Q: What does N12-SX give for GaIn2Sc2N5 [R-3m]?
A: The computed widest gap near the Fermi level is 2.802 eV and the computed gap between filled and empty levels is 2.802 eV.

Q: What does r2SCAN + spin-orbit coupling give for CrV4 [R-3m]?
A: The spin magnetisation is 0.25 T.

Task: estimate the r2SCAN result for Zn4AuBa2Ge3 [P-4m2].
Answer: energy of formation -0.5 eV per atom

Task: estimate the r2SCAN result for a V_S[0] center in Bi2TeS2 [R3m].
Answer: change of the net moment by a vacancy 0.00 μB

Task: estimate the r2SCAN+rVV10 with HSE06 band edges result for a ZrNi3(0001) contact on ThO2(111) (remark: this method failed a lab check: a barrier's change between two metals on one substrate).
Answer: electron barrier 2.19 eV and hole barrier 3.84 eV

Q: What does r2SCAN give for Zr2Ru5ZnSi2 [P4/mbm] (remark: elastically unstable)?
A: The density is 8.97 g/cm³.

Task: estimate the r2SCAN result for Au9Ag2Mn [P4/mmm].
Answer: net moment 0.0 μB per atom

Q: What does r2SCAN+rVV10 give for Ru(10-10) on an AlGaN2(010) [wurtzite (10-10)] substrate, lattice match 2 (remark: this method failed a lab check: work of separation)?
A: The work of separation is 2.87 J/m².

Task: estimate the r2SCAN result for HgAg4Ge2S7 [Cc].
Answer: computed least direct gap 0.99 eV

Q: What does r2SCAN give for hexagonal Co3N?
A: The zero point swelling is 0.66 % of volume, the volume at 300 K is 9.79 Å³/atom, the density at 300 K is 8.09 g/cm³, the static bulk modulus is 200 GPa, the bulk modulus at 0 K is 193 GPa and the bulk modulus at 300 K is 187 GPa.
When Co3N (hexagonal close-packed) is measured, the density is 7.92 g/cm³.

Q: What does r2SCAN give for MgZrCoNi [F-43m]?
A: The reflectance (450 nm) is 47 %, the reflectance (550 nm) is 52 %, the reflectance (633 nm) is 56 % and the reflectance (650 nm) is 56 %.

Q: What does PBEsol give for Al5PtCo2Ag2 [C2/m]?
A: The volume is 14 Å³ per atom.

Q: What does r2SCAN give for Zn15Cu2Hf2 [R-3m]?
A: The volume is 14 Å³ per atom.

Task: estimate the r2SCAN+rVV10 result for C8H10O4 [P-1].
Answer: electrons per atom (filled shells, C 2p) 2.6, band centre from the valence band top (filled shells, C 2p) -4.62 eV, electrons per atom (filled shells, H 1s) 0.7, band centre from the valence band top (filled shells, H 1s) -4.86 eV, electrons per atom (filled shells, O 2p) 4.4 and band centre from the valence band top (filled shells, O 2p) -3.35 eV

Q: What does G₀W₀@r2SCAN give for Bi2AsS2 [P-1]?
A: The computed band gap by G0W0 is 1.00 eV.

Task: estimate the r2SCAN result for Ti4Y2O11 [C2/c].
Answer: rms displacement along one axis at 298 K (Y) 0.074 Å, rms displacement along one axis at 298 K (Ti) 0.068 Å and rms displacement along one axis at 298 K (O) 0.081 Å

Q: What does r2SCAN+rVV10 with HSE06 band edges give for a La_Sr center in AlSr3As3 [Cmce] (16g (0.18, 0.19, 0.87), in the defect's most favourable growth limit) (remark: further charges may be stable)?
A: The formation energy with Fermi level in mid gap is 0.24 eV.

Q: What does r2SCAN give for Ga2Au3Ag3 [Cmcm]?
A: The states at the Fermi level per eV per atom of its element (Ag 4d) is 0.054, the states at the Fermi level per eV per atom of its element (Au 5d) is 0.081, the states at the Fermi level per eV per atom of its element (Ga 4s) is 0.098 and the states at the Fermi level per eV per atom of its element (Ga 4p) is 0.45.

Task: estimate the PBEsol result for MnBaSb2O8 [C2/m] (120° spin spiral).
Answer: net moment 0.0 μB per atom

Q: What does r2SCAN+U give for RuNiSbO6 [P-31c]?
A: The mean phonon frequency (Ni) is 182 cm-1, the mean phonon frequency (Ru) is 271 cm-1, the mean phonon frequency (Sb) is 222 cm-1 and the mean phonon frequency (O) is 476 cm-1.

Q: What does r2SCAN give for L10 MnPt (uniaxial [001] strain of -1.6%)?
A: The volume is 15 Å³ per atom.
When unstrained MnPt (P4/mmm) is measured, the volume is 14.66 Å³/atom (diffraction).

Task: estimate the r2SCAN with HSE06 band edges result for a H_i center in Sn3O4 [P42/mbc].
Answer: transition level above valence band (+1/-1) 1.65 eV and transition level below conduction band (+1/-1) 0.71 eV

Q: What does r2SCAN give for PdNi2Ge4 [R-3m]?
A: The interband ε2 (0.5 eV) is 54, the interband ε2 (0.75 eV) is 35, the interband ε2 (1 eV) is 26, the interband ε2 (1.25 eV) is 24, the interband ε2 (1.5 eV) is 20 and the interband ε2 (2 eV) is 17.

Task: estimate the r2SCAN + spin-orbit coupling result for conduction-band electrons in ZnAg2SiTe4 [I-4] (remark: The undoped crystal's own electrons and holes change the coefficient by 10 μV/K or more up to 10¹⁸ per cm³ at 900 K, and the second set's often at heavier doping and lower temperature too. Those values hang on the gap, and on giving electrons and holes the same relaxation time. r2SCAN usually makes a gap too narrow. HSE06 gives these bands a gap of 1.38 eV).
Answer: highest power factor over relaxation time (with a coefficient of at least 100 microvolt per K, 300 K) 5.2 ×10¹⁰ W/(m K² s)

Task: estimate the vdW-DF2 result for tetragonal SrC2 [I4/mmm].
Answer: computed least direct gap 2.70 eV

Task: estimate the r2SCAN+U and HSE06 result for CeBr3 [P63/m].
Answer: static permittivity 10

Q: What does r2SCAN with HSE06 band edges give for a V_S center in perovskite ZrCaS3 [Pnma] (4c site at fractional coordinates (0.46, 0.25, 0.63), growth optimized for forming this defect) (remark: further charges may be stable)?
A: The formation energy with Fermi level in mid gap is 0.53 eV.

Task: estimate the r2SCAN result for HfCu4In [F-43m].
Answer: shear modulus 46.7 GPa, Young's modulus 126 GPa, Poisson ratio 0.36, density 10.5 g/cm³, hydrostatic bulk modulus 145 GPa and universal anisotropy index 1.9

Q: What does r2SCAN+rVV10 give for RbHg2RuBr8 [P-1]?
A: The net moment is 0.1 μB per atom.

Task: estimate the HSE06 + spin-orbit coupling result for the AlAs1−xSbx (x = 0.0625)/GaP1−xSbx (x = 0.625) heterojunction, coherently strained to (001)-oriented GaAs.
Answer: electron barrier from the first layer into the second 0.216 eV, hole barrier from the first layer into the second -1.075 eV, computed first layer's gap 1.778 eV and computed second layer's gap 0.919 eV

Task: estimate the r2SCAN+rVV10 result for Zn2SnO3(CO3) [P-1].
Answer: volume 11 Å³ per atom

Task: estimate the PBEsol on HSE06 bands + spin-orbit coupling result for antiperovskite Sr3NSb [Pm-3m] (-1% (001) biaxial strain).
Answer: electron mobility at 300 K (mean over directions) 144.0 cm²/(V s), electron mobility at 300 K (in the strained plane, on average) 108.0 cm²/(V s), electron mobility at 300 K (normal to the strained plane) 215.9 cm²/(V s), hole mobility at 300 K (mean over directions) 148.8 cm²/(V s), hole mobility at 300 K (in the strained plane, on average) 163.8 cm²/(V s) and hole mobility at 300 K (normal to the strained plane) 118.6 cm²/(V s)